First-principles data

* PbTa4O11 (#155): r²SCANh calculated band gap 4.45 eV [measured: PbTa4O11 (R3): band gap = 3.8 eV (powder)]